DFT results

SCAN predicts that tetragonal Mo2Ag2CoAl3 in P4mm (remark: doubtful: it includes the strain energy of another functional's geometry) has a heat of formation of 0.07 eV per atom.
PET-OMAD-S (machine-learned potential) gives tetragonal TaPt2Cu in I4/mmm a lowest Γ-point phonon frequency excluding acoustic modes (imaginary reported as negative) of 116.4 1/cm.
HSE06 predicts that hexagonal Sb in P63/mmc (remark: doubtful: it relaxed to a cell whose proportions differ from the given one's by over 8%) has a volume of 26.4 A^3/atom. In the lab, it shows a volume of 25.11 Å³/atom (diffraction).
r2SCAN+rVV10 gives orthorhombic V4ReMo3 in Fmmm a volume of 14.2 A^3/atom.
r2SCAN+U+rVV10 gives Pb2CdMnS2Br4 in C2/m a max. atomic moment of 4.45 Bohr magnetons, a net magnetization of 0.00 T and an energy of the lowest non-ferromagnetic order relative to the ferromagnetic state of -3.2 meV per magnetic atom.
r2SCAN+U gives tetragonal Lu2CuO4 in I4/mmm a mean Bader atomic volume of lutetium of 11.7 Å^3, a mean Bader atomic volume of copper of 10.8 Å^3 and a mean Bader atomic volume of oxygen of 12.0 Å^3.
r²SCAN predicts that orthorhombic Sr2FeInO5 in Cmc21 has a mean Fe spin magnetic moment including the spin polarization it induces of 4.85 Bohr magnetons.
GGA-PBEsol gives orthorhombic Ga4PNSb2 in Pmm2 a mean density of states in a window of roughly ±0.2 eV centred on EF of 0.195 states/eV per atom.
r2SCAN+rVV10 gives orthorhombic AlGaN2(010) [wurtzite (10-10)] on a tetragonal manganese(II) fluoride (100) substrate a work per unit area to separate the interface into two free surfaces of 1.83 J/m2, a shortest nearest-neighbor distance across the interface of 1.88 angstrom and a dipole potential step across the interface of -1.29 eV.
r2SCAN+U predicts that triclinic V4O3F9 in P1 has an onset of opposite-spin states below the top of the valence band of 2.27 eV and an absolute difference between majority- and minority-spin CBM energies of 0.89 eV.
MS2 predicts that cubic Sr3SnS in Pm-3m has a computed band-gap energy of 0.19 eV.
r2SCAN with HSE06 band edges predicts that substitutional Cr on the Hf site (Cr_Hf) in monoclinic Cu2HfTe3 in C2/m (in the growth that favours it most) (remark: further charges may be stable) has a defect formation energy of the -1 charge state for EF at the valence band edge of 0.63 eV and a defect formation energy of the -2 charge state for EF at the valence band edge of 1.63 eV.